Formula & Symmetry & Case & lab value & Theory & Remark & Result \\
\hline
AlPt2Y & P63/mmc & temperature: 300 & - & PET-MAD, anharmonic (SCPH), static frequency at 300 K, on a structure that the potential relaxed and DFT didn't & - & static frequency of the lowest optical mode at Γ at 300 K by SCPH in a learned potential 62 cm⁻¹ \\
SrSbO2Br & Cmcm & - & - & HSE06 hybrid DFT & - & calculated least direct gap 4.06 eV; density 5.28 g/cm³; energy above competing phases -49 meV/atom \\
D022 titanium trialuminide & - & - & formation enthalpy -146.44 kJ/mol, or -0.37944 eV/atom (298 K) & PET-OMAD-S (machine-learned potential) & - & formation energy -0.41 eV per atom \\
In2CdI4 & I-42m & - & - & r2SCAN+rVV10 & - & calculated band gap 0.91 eV \\
Ti2ZrHf3N6 & P-1 & Ru_Ti defect, 1/4 substitution & - & r2SCAN meta-GGA & - & density of states within about 0.4 eV of the Fermi level 0.333 states/eV per atom \\
alpha-Zr & P63/mmc & -1.2% uniaxial strain along [11-20] & - & DFT (PBEsol) & - & mean transverse strain 0.382 % \\
WHfO4 & I-4m2 & - & - & DFT-LDA & - & density of states within about 0.2 eV of the Fermi level 0.475 states/eV per atom \\
Ir3Hf & Pm-3m & (001) in-plane biaxial strain of -1.2% & - & DFT (PBEsol) & - & resistivity at 300 K 9.8 μΩ cm \\
HfRb2Se3 & C2/m & - & - & r2SCAN+rVV10 & - & formation energy -1.49 eV per atom \\
NbLi2KO4 & Ama2 & - & - & r2SCAN meta-GGA & - & formation energy -2.54 eV per atom \\
zinc-blende GaAs & F-43m & - & band gap 1.42 eV (zincblende, 300 K, spectroscopic ellipsometry) & GW (G₀W₀@LDA) & - & calculated smallest direct gap 0.992 eV \\
cesium tellurium iodide & Fm-3m & - & - & r2SCAN+rVV10 & - & hole mass in the heaviest direction 1.32 mₑ; holes' distance to the next band at their edge 0.00 eV; electrons' least distance to the next band, among the states near their edge 1.27 eV; holes' least distance to the next band, among the states near their edge 0.00 eV; distance from the electrons' edge to the other spin's 0.00 eV; distance from the holes' edge to the other spin's 0.00 eV \\
In3TlBr4 & Pmm2 & - & - & DD-RSH-CAM with spin-orbit coupling & - & calculated band gap 1.66 eV \\
AlScSe3 & C2/m & - & - & r2SCAN, of the electrons alone, at long wavelengths & - & birefringence 0.308; refractive index 2.515 \\
YKTe2 & R-3m & - & - & DFT (PBEsol) & - & formation energy -1.39 eV per atom \\
Ac2ThO4Br2 & P-3m1 & - & - & HSE06 hybrid DFT & - & calculated band gap 5.37 eV \\
LaCo6Ni6B6 & R-3m & - & - & r2SCAN meta-GGA & - & net magnetic moment 0.17 μB per atom \\
MoPdSi2 & P4/mmm & - & - & DFT (PBEsol) & - & elastic Debye temperature 299.2 K \\
NbCrSe4 & P2/m & - & - & rev-vdW-DF2 & - & formation energy -0.64 eV per atom \\
NaSrNiGa & Cmcm & - & - & r2SCAN meta-GGA & - & net magnetic moment 0.00 μB per atom \\
10 nm layer of Ga20In16N36:C & - & - & - & HSE06 with charge correction, with the valence edge from PBE+U shifted to HSE06 & - & level above the valence edge 0.9144 eV \\
TiMn4O8 & C2/m & - & - & r2SCAN+U & - & calculated least direct gap 1.62 eV \\
calcium iodide (0001) surface & R-3m & - & - & r2SCAN+rVV10 & - & surface energy 0.08 J/m² \\
NaKTe & P4/nmm & - & - & PET-OMAD-S (machine-learned potential) & - & bulk modulus 16 GPa \\
ThGeO4 & I41/amd & - & - & r2SCAN meta-GGA & without LO-TO splitting & highest zone-center phonon frequency 827 cm⁻¹ \\
NiAs-type CrSb & P63/mmc & (10-10) surface, 13.9 Å film & - & DFT (PBEsol) & - & density of states within about 0.2 eV of the Fermi level 0.514 states/eV per atom; spin polarisation near the Fermi level 44.20 %; largest spin moment on one atom 3.193 μB \\
YRbSe2 & P63/mmc & - & - & r2SCAN meta-GGA & - & volume 31.0 Å³ per atom \\
TaNaO2 & R3m & - & - & r2SCAN meta-GGA & without LO-TO splitting & highest zone-center phonon frequency 637 cm⁻¹ \\
Ag3Na2KP2 & R-3m & - & - & r2SCAN meta-GGA & - & volume 23.1 Å³ per atom \\
TiSiC2 & P-4m2 & (110) in-plane biaxial strain of -0.8% & - & DFT (PBEsol) & - & longitudinal speed of sound in a polycrystal 8.686 km/s; transverse speed of sound in a polycrystal 4.011 km/s; elastic Debye temperature 594.8 K \\
ScLa2LiS5 & Cmc21 & - & - & DFT (PBE) & - & calculated least direct gap 0.94 eV \\
TlSe-type In0.5Ga0.5Te & - & - & - & r2SCAN meta-GGA & - & density 5.90 g/cm³; energy above competing phases 103 meV/atom; cohesive energy 2.80 eV/atom; states at Fermi level 0.00 per eV per atom \\